Simulation summary

formula  case  method  DOS near E_F (about ±0.2 eV) [states/eV per atom]  mean magnitude of the group velocity on the Fermi surface [10⁵ m/s]  spin polarization P close to the Fermi level [%]  maximum spin magnetic moment on a single atom [μB]  lab value
face-centered cubic Ni  ε_biax = +1.5% in the (110) plane  LDA (VWN)  1.754  2.720  -79.71  0.618  unstrained Ni (Fm-3m): ordered moment = 0.6 μB (for Ni, reduced to saturation at 0 K)